Computed values

Task: estimate the GGA-PBE result for orthorhombic Sc2TiMnC4 [Immm, no. 71].
Answer: largest atomic moment 1.27 μB, magnetisation 0.17 T, size of the spin polarisation at Fermi level 7 % and lead of parallel spins over the best other order 12 meV per magnetic atom

Q: What does r²SCAN give for trigonal Lu5HfCu6Si6 [P-31m, no. 162] (NSP calculation)?
A: The energy of formation is -0.65 eV/atom.

Q: What does GGA-PBEsol give for a neutral Ta vacancy in TaCo2 [R-3m] (under +1% of biaxial strain in the (111) plane, 24-atom cell)?
A: The density of states within about 0.4 eV of the Fermi level is 1.404 states/eV per atom, the spin polarisation near the Fermi level is -17.26 %, the net spin moment of the cell is 6.439 μB and the largest spin moment on one atom is 0.634 μB.

In experiments on CdTe (F-43m) at ambient pressure, the volume is 34.01 Å³/atom (diffraction).
Q: What does rev-vdW-DF2 give for wurtzite cadmium(II) telluride [P63mc, no. 186] (under an applied pressure of 6 GPa)?
A: The volume is 32.1 Å³/atom.

Task: estimate the r²SCAN+rVV10 result for monoclinic K3Be2F7 [P21/c, no. 14].
Answer: lowest optical vibration at Γ 50 cm⁻¹ and highest vibration at Γ, with the longitudinal shift 963 cm⁻¹

Task: estimate the PBEsol+DMFT at 600 K with a fixed double counting result for tetragonal Fe3Ir3Ga2 [P4/mmm, no. 123] (double counting: fixed, kelvin: 600).
Answer: magnetic ions' share of the states at the poorer edge of the gap by DMFT, taken as 0 if there is no gap or a wide band sets it 0.0 % and mean lasting moment of the Fe atoms by DMFT 2.4 μB

Task: estimate the HSE06 under pressure (with r²SCAN's cells and pressures) result for hexagonal Cs3SeS2 [P-62m, no. 189].
Answer: HSE06 gap's slope with the logarithm of the volume 1.64 eV and least direct HSE06 gap's slope with the logarithm of the volume 0.46 eV

Q: What does DD-r²SCANH with spin-orbit coupling give for monoclinic CsSiPTe [C2, no. 5]?
A: The calculated band gap is 2.09 eV.

Q: What does Boltzmann equation in PET-MAD, on a structure that the potential relaxed and DFT didn't give for SrPt3Se4 [P4/m] (temperature: 300)?
A: The mean lattice thermal conductivity at 300 K by the Boltzmann equation in a learned potential is 6.52 W/(m K), the lattice thermal conductivity in its best direction at 300 K by the Boltzmann equation in a learned potential is 10.95 W/(m K), the lattice thermal conductivity in its worst direction at 300 K by the Boltzmann equation in a learned potential is 4.30 W/(m K), the ratio of the best direction's lattice thermal conductivity to the worst's at 300 K by the Boltzmann equation in a learned potential is 2.55, the mean lattice thermal conductivity with one isotope of each element at 300 K by the Boltzmann equation in a learned potential is 6.65 W/(m K) and the mean width of the phonons, as a share of their frequency, at 300 K by the Boltzmann equation in a learned potential is 0.8 %.

Task: estimate the HSE result for β-barium fluorozirconate.
Answer: energy of formation -4.03 eV/atom

Task: estimate the r²SCAN+U result for orthorhombic Rb2FeO3 [Cmcm, no. 63].
Answer: energy of formation -1.56 eV/atom

Experimentally, Ga2O3 (R-3c) has an electronic permittivity of 3.69 (α, corundum).
Task: estimate the r²SCAN result for α-gallia.
Answer: electronic permittivity 3.99